Calculated properties

r2SCAN meta-GGA run on Ag₃Pd [Pm3̄m] finished: lowest optical phonon at the zone centre (negative if imaginary) = 115.4 cm⁻¹
HSE06 + spin-orbit coupling run on BaLa₂TiN₄ [Cmcm], electrons finished: Seebeck coefficient at 900 K (doping 1e+18 per cm³) = -649 μV/K, Seebeck coefficient at 900 K (doping 1e+19 per cm³) = -451 μV/K, Seebeck coefficient at 900 K (doping 1e+20 per cm³) = -258 μV/K, Seebeck coefficient at 900 K (doping 1e+21 per cm³) = -89 μV/K
r2SCAN meta-GGA run on BeCdSn₂P₄ [I4̄] finished: elastic constant (C16) = 0.1 GPa
r2SCAN meta-GGA run on Fe7Al [Im-3m] finished: bulk modulus = 173 GPa
rev-vdW-DF2 run on In₅Ga₃Te₄Se₄ [P3m1], biaxial ε∥ = -0.5%, (0001) plane finished: energy relative to the unstrained cell = 0.389 meV/atom, mean in-plane stress, positive in tension = -0.358 GPa
r2SCAN meta-GGA run on FeO [C2/m] finished: magnetic moment = 0.00 μB per atom
r2SCAN and HSE06 run on Sr₂Ag(BO₃)₂ [C2/m] finished: strongest infrared line = 1146 cm-1, strongest infrared line's intensity = 4156 km/mol, total infrared intensity = 8672 km/mol, highest polar longitudinal frequency = 1415 cm-1
r2SCAN+U run on MnVO(PO₄) [P1̄] finished: nearest neighbours (P–O) = 1.53 Å, nearest neighbours (V–O) = 1.94 Å, nearest neighbours (Mn–O) = 2.04 Å
r2SCAN+U run on La₂NiCoO₆ [R3̄], 300 K finished: lattice thermal conductivity = 3.1 W/(m K), isotopically pure lattice thermal conductivity = 3.1 W/(m K), lattice thermal conductivity in 100 nm grains = 2.7 W/(m K), lattice thermal diffusivity = 1.1 mm²/s, isochoric heat capacity = 2.94 MJ/(m³ K), heat capacity weighted anharmonic linewidth percent of frequency = 3.0
r2SCAN+rVV10 run on Ba2SnTe5 [Cm] finished: volume = 38.0 Å³ per atom; vs lab value: Ba2SnTe5 (P21/c): volume = 36.63 Å³/atom (293 K, diffraction)
r2SCAN meta-GGA run on Cu₂TaGe [P4/mmm] finished: interband ε2 (3 eV) = 18, interband ε2 (5 eV) = 11
r2SCAN with HSE06 band edges run on Cu₂CdSiTe₂S₂ [Fmm2], V_{Si} defect, at the chemical potential limit most favorable to the defect (remark: further charges may be stable) finished: formation energy with Fermi level at valence band top (charge +2) = 2.19 eV, formation energy with Fermi level at valence band top (charge +1) = 2.41 eV, formation energy with Fermi level at valence band top (charge 0) = 2.78 eV, formation energy with Fermi level at valence band top (charge -3) = 4.75 eV, formation energy with Fermi level at valence band top (charge -4) = 6.62 eV
r2SCAN+rVV10 run on Rb3Ce3MgSe8 [R-3m] finished: states at the Fermi level per eV per atom of its element (Ce 5d) = 0.006, states at the Fermi level per eV per atom of its element (Ce 4f) = 4.66, states at the Fermi level per eV per atom of its element (Se 4p) = 0.004
r2SCAN+rVV10 run on K₃InBr₄ [I4/mmm] finished: energy above hull = 17 meV/atom, cohesive energy = 3.07 eV/atom, density = 3.27 g/cm³
HSE12s run on MgSn₂HgSe₄ [P2/m] finished: computed band gap = 0.00 eV
r2SCAN meta-GGA run on Ba₃Sc₂TeO₉ [P6₃mc] finished: rms displacement at 298 K (O, c) = 0.099 Å, rms displacement at 298 K (O, perpendicular to c) = 0.102 Å
HSE06 hybrid DFT run on GaVF₃ [Pm3̄m] finished: sizes of the largest moments within atomic spheres (V) = 2.25 μB
HSE06+BSE run on SrO₂ [Immm], in the unit cell of CaO₂ finished: binding energy of the lowest direct exciton = 1.657 eV, refractive index at 589 nm with excitons = 1.836
r2SCAN with HSE06 band edges run on orthorhombic ZnGeN2 [Pna21], Ge vacancy (remark: further charges may be stable) finished: unpaired electrons (charge -3) = 1
r2SCAN shifted to the HSE06 gap run on Sr₃CrN₃ [Cmcm] finished: refractive index at long wavelengths = 2.61, electronic permittivity = 6.81, refractive index at 589 nm = 2.84, birefringence at long wavelengths = 0.078, birefringence at 589 nm = 1.133, onset of direct absorption at 1 per μm = 1.52 eV
DFT (PBEsol) run on Ti2ZnN [Cmcm] finished: computed band gap = 0.00 eV
DFT (PBEsol) run on Y₃AsTe₂ [P3̄m1], Zr_{Y} defect (next to 3 As and 3 Te), sublattice concentration 1/12 finished: substitution energy = 1.42 eV
r2SCAN meta-GGA run on ZrTa₂N [P4/nmm] finished: shear modulus = 82 GPa, Young's modulus = 219 GPa
r2SCAN meta-GGA run on Li2Al2Si3O10·2H2O [Fdd2] finished: elastic constant (C11) = 52.0 GPa, elastic constant (C12) = 35.9 GPa, elastic constant (C13) = 26.1 GPa, elastic constant (C22) = 78.9 GPa, elastic constant (C23) = 22.8 GPa, elastic constant (C33) = 101 GPa